formula	symmetry	system	theory	remark	result	measured
ZnBeTe2	I-42d, tetragonal	600 K	r2SCAN+rVV10	-	cubic forces at classical thermal displacements percent of harmonic 26; four phonon percent of heat carrying phonons scattering 18; tunnelling percent of conductivity 2	-
Pt5Cu7	Cm, monoclinic	+1.5% equibiaxial strain in (001)	MEAM (force field)	-	volume 13 Å³ per atom	-
KCaSbCl6	P312	-	r2SCAN+rVV10	-	volume 31 Å³ per atom	-
α-cristobalite SiO2	P4_12_12, tetragonal	-1% equibiaxial strain in (110)	DFT (r2SCAN)	without LO-TO splitting	highest zone-center phonon 1194 cm⁻¹	unstrained SiO2 (P41212): highest zone-centre phonon 1196 cm⁻¹ (powder, infrared spectroscopy)
WAl3	Pm-3m, cubic	-	vdW-DF3-opt2	without LO-TO splitting	highest zone-center phonon 345 cm⁻¹	-
MgYPdAg	F-43m	-	OFR2	-	density of states within about 0.2 eV of the Fermi level 0.633 states/eV per atom; mean Fermi velocity 6.045 10⁵ m/s	-
tetragonal MgAs4 (101)/tetragonal BST50 (110) [perovskite (100)] interface	-	-	r2SCAN+rVV10 with HSE06 band edges	-	valence offset (film less substrate) 2.62 eV; conduction offset (film less substrate) 0.72 eV	-
Ba2AuZnN	P21/m	-	r2SCAN+rVV10	-	reflectance (450 nm) 33 %; reflectance (550 nm) 31 %; reflectance (633 nm) 25 %; reflectance (650 nm) 25 %	-
Zr6ON2	Pnnm, orthorhombic	-	DFT (r2SCAN)	-	volume 16 Å³ per atom	-
BaSr2Mn2Si4O14	C2, monoclinic	-	r2SCAN+U	-	shear modulus 46.0 GPa; Young's modulus 121 GPa; Poisson ratio 0.31; density 4.28 g/cm³; hydrostatic bulk modulus 106 GPa; universal anisotropy index 1.5	-
ReOBr4	I4/m, tetragonal	-	hybrid DFT (HSE06)	-	sizes of the largest moments within atomic spheres (Re) 0.41 μB	-
MgB2O4	Cccm, orthorhombic	-	DFT (PBEsol)	-	lowest optical phonon at the zone centre (negative if imaginary) 88.82 cm⁻¹; mean electronic relative permittivity 2.997; long-wavelength refractive index (mean over directions) 1.731	MgB2O4 (phase not stated): refractive index 1.66 (at 589 nm, greatest principal value)
RbHI3	C2/m	-	r2SCAN+rVV10	-	mean Bader charge (Rb) 0.84 e; mean Bader charge (H) 0.04 e; mean Bader charge (I) -0.29 e	-
LiNb3O8	C2/c, monoclinic	electron transport	r2SCAN+SOC	-	Seebeck coefficient at 900 K (doping 1e+18 per cm³) -740 μV/K; Seebeck coefficient at 900 K (doping 1e+19 per cm³) -542 μV/K; Seebeck coefficient at 900 K (doping 1e+20 per cm³) -344 μV/K; Seebeck coefficient at 900 K (doping 1e+21 per cm³) -150 μV/K	-
Ti3Ni4Ge2SnSi	Imm2, orthorhombic	-	DFT (PBEsol)	-	formation energy -0.6 eV per atom	-
Ba3MgTaNbO9	P3m1, trigonal	300 K	DFT (r2SCAN)	-	frequency below which heat is carried (50%) 63 cm-1; frequency below which heat is carried (90%) 268 cm-1	-